First-principles data

At the r2SCAN level, Al2BaN4O4Si3 (Cmc21, No. 36) shows a NN Si–O separation of 1.63 Å, a NN Si–N separation of 1.70 Å, a NN Al–O separation of 1.71 Å and a NN Ba–O separation of 2.85 Å.
According to r2SCAN with HSE06 band edges, a Si(As) center in AgAsO6Te (P-31c, No. 163) (in equilibrium with the host's decomposition products) (remark: further charges may be stable) has a formation energy (charge 0, Fermi level at VBM) of 1.64 eV and a formation energy (charge -1, Fermi level at VBM) of 2.30 eV.
At the r2SCAN+rVV10 level, Fr2NaAlAs2 (Ibam) shows an average volume per atom of 31.7 Å^3/atom.
According to r2SCAN, BInIr2 (Imm2, No. 44) has an EFG tensor eigenvalue Vzz for In of -12.8 ×10²¹ V/m², an EFG asymmetry (In) of 0.78, an absolute value of the nuclear quadrupole coupling constant of indium of 239 MHz, a highest nuclear quadrupole resonance frequency of indium of 37.9 MHz and an EFG tensor eigenvalue Vzz for B of 0.51 ×10²¹ V/m².
According to r2SCAN+rVV10, F2O6P2Sn (P-3, No. 147) (T = 300 K) has a third- to second-order force ratio F3/F2 in percent at classical thermal displacements of 13, a four-phonon share of heat-carrying phonon scattering in per cent of 19 and a 100 × κC/(κP + κC) of 5.
According to r2SCAN, V2Rh3Cu (Cmmm) has a resistivity–mean free path product along the worst axis of 21.4 ×10⁻¹⁶ Ω m².
At the r2SCAN level, Pr2Ti2O7 (Fd-3m) shows an average volume per atom of 12.7 Å^3/atom.
According to PBEsol, Ba2CaO3 (P-3m1, No. 164) has a GH of 42.34 GPa, an aggregate Young's modulus Y (VRH) of 109.0 GPa, a stiffness matrix element C11 of 131.3 GPa, a stiffness matrix element C12 of 59.27 GPa and a stiffness matrix element C13 of 58.52 GPa.
According to r2SCAN+rVV10, a-Si27B36H37 (at.%, 2.069 g/cm3) (remark: a learned potential made the glass) has an isochoric specific heat capacity from harmonic phonons at 500 K of 1.42 J g⁻¹ K⁻¹ and an isochoric specific heat capacity from harmonic phonons at 600 K of 1.54 J g⁻¹ K⁻¹.
At the r2SCAN+U+rVV10 level, KMgCoCl5 (C2/c) shows a mean K Bader volume of 21.1 Å3, a mean Mg Bader volume of 5.6 Å3, a mean Co Bader volume of 12.9 Å3 and a mean Cl Bader volume of 32.0 Å3.
At the r2SCAN+rVV10 level, As3NaSi3 (Pbam, No. 55) shows a ΔEf of -0.26 eV atom⁻¹.
At the HSE06 level, C5H6N4 (P-1, No. 2) shows a calculated smallest direct gap of 4.01 eV and a calculated band gap including spin-orbit coupling of 4.01 eV.
At the r2SCAN level, AgAl2AuO4 (P-6m2, No. 187) (at a pressure of 2.5 GPa) shows a lowest ω_opt(Γ) (< 0 if imaginary) of 56.08 cm-1, an isotropic average of the lattice thermal conductivity tensor at 300 K of 41.75 W/(m K), a phonon thermal conductivity perpendicular to the c-axis at 300 K of 47.80 W/(m K), a c-axis component of the lattice thermal conductivity tensor at 300 K of 29.66 W/(m K) and a directionally averaged lattice thermal conductivity at 300 K without isotope scattering of 42.03 W/(m K).
According to r2SCAN+U, F9Ni2PbRb3 (P-3m1, No. 164) has a max. atomic-sphere spin moment ms of 1.74 μB.
At the r2SCAN+rVV10 level, GeHgSe (P21/m, No. 11) shows a ΔEf of -0.10 eV atom⁻¹.
At the r2SCAN level, KLaO4Si (Pnma, No. 62) shows a r²SCAN energy gap without spin-orbit interaction of 5.15 eV.
At the a model fitted to full electron-phonon transport (PBEsol, on bands fitted to HSE06's) level, Ba2OTe (P4/nmm, No. 129) shows a maximum n-type power factor (direction-averaged, from a model fitted to full matrix elements) of 2.0 μW/(cm K²).
At the r2SCAN level, VNi7 (Fm-3m) (+3% biaxial strain in the (001) plane, other dimensions held) (remark: doubtful) shows a net spin moment of 0.30 μB/atom.
At the r2SCAN+rVV10 with HSE06 band edges level, a F(Se) center in β-NaFeO2-type InLiSe2 (under growth conditions most conducive to the defect, on the 4a site at (0.08, 0.12, 0.37)) shows a defect formation enthalpy with the Fermi energy at midgap of 1.70 eV.
According to r2SCAN, AsKMg4P2 (P4/mmm, No. 123) has an E_hull of 59 meV atom⁻¹, an energy of cohesion of 2.94 eV atom⁻¹ and a crystallographic density Dx of 2.32 g cm⁻³.
At the r2SCAN+rVV10 level, β-Bi2O3 shows an average volume per atom of 16.7 Å^3/atom. Experiment gives it a volume of 16.91 Å³/atom (diffraction).
According to r2SCAN, NbNiGe2 (P4/nmm) has a C11 of 279 GPa, a C12 of 115 GPa, a C13 of 112 GPa, a C33 of 247 GPa, a C44 of 117 GPa and a C66 of 128 GPa.
According to HSE06, a V(Br) center in Bi2Br9Cs3 perovskite (on the 6i (0.16, 0.84, 0.66) site) has a (0/+) CTL above the VBM of 1.96 eV, a (0/+) CTL below the CBM of 1.17 eV, a (−/0) CTL above the VBM of 2.87 eV and a (−/0) CTL below the CBM of 0.26 eV.
At the r2SCAN+U level, Li5MnO4 (P-1, No. 2) shows an E_hull of 14 meV atom⁻¹ and a crystallographic density Dx of 2.99 g cm⁻³.